Calculated properties

According to GGA-PBEsol, cubic perovskite cesium zinc trifluoride (compare: structure) has a volume calculated with the PBEsol functional of 14.84 Å³/atom and an E_f (PBEsol) of -2.495 eV per atom.

At the GGA-PBEsol level, SrCuAs (P63/mmc) (compare: mixture) shows a volume calculated with the PBEsol functional of 21.64 Å³/atom and an E_f (PBEsol) of -0.815 eV per atom.

According to GGA-PBEsol, Li5Mg3Pd5Ge5 (R3m) (compare: mixture) has a volume calculated with the PBEsol functional of 15.33 Å³/atom and an E_f (PBEsol) of -0.530 eV per atom.

At the GGA-PBEsol level, K2TiSiO5 (C2/m) (compare: mixture) shows a volume calculated with the PBEsol functional of 18.14 Å³/atom and an E_f (PBEsol) of -2.632 eV per atom.

At the GGA-PBEsol level, Co3B (tricobalt boride) (Pnma) (compare: mixture) shows a volume calculated with the PBEsol functional of 9.02 Å³/atom, an E_f (PBEsol) of -0.222 eV per atom and a largest magnetic moment on any atom in GGA-PBEsol of 1.19 μB. In experiments on it, the volume is 9.54 Å³/atom (diffraction).

According to GGA-PBEsol, BiSbTe (P3m1) (compare: elements) has a volume calculated with the PBEsol functional of 32.30 Å³/atom and an E_f (PBEsol) of -0.121 eV per atom.

At the GGA-PBEsol level, AlOF (Pmmn) (compare: mixture) shows a volume calculated with the PBEsol functional of 10.93 Å³/atom and an E_f (PBEsol) of -3.248 eV per atom.

At the GGA-PBEsol level, K2GdCuMo2O10 (P-1) (compare: mixture) shows a volume calculated with the PBEsol functional of 15.13 Å³/atom, an E_f (PBEsol) of -2.099 eV per atom and a largest magnetic moment on any atom in GGA-PBEsol of 6.80 μB.

At the GGA-PBEsol level, ThPtGe (P63mc) (compare: mixture) shows a volume calculated with the PBEsol functional of 21.17 Å³/atom and an E_f (PBEsol) of -1.109 eV per atom.

At the GGA-PBEsol level, CaC2-type yttrium dicarbide (compare: mixture) shows a volume calculated with the PBEsol functional of 13.46 Å³/atom and an E_f (PBEsol) of -0.219 eV per atom. In the lab, it shows a volume of 13.95 Å³/atom (diffraction) and a formation enthalpy of -90.9 kJ/mol (at 298 K, by Knudsen effusion mass spectrometry).

According to GGA-PBEsol, K4TeI2 (P4122) (compare: mixture) has a volume calculated with the PBEsol functional of 54.07 Å³/atom and an E_f (PBEsol) of -1.189 eV per atom.

According to GGA-PBEsol, Li2NiF4 (lithium tetrafluoronickelate(II)) (I4/mmm) (compare: mixture) has a volume calculated with the PBEsol functional of 9.65 Å³/atom, an E_f (PBEsol) of -2.368 eV per atom and a largest magnetic moment on any atom in GGA-PBEsol of 1.52 μB.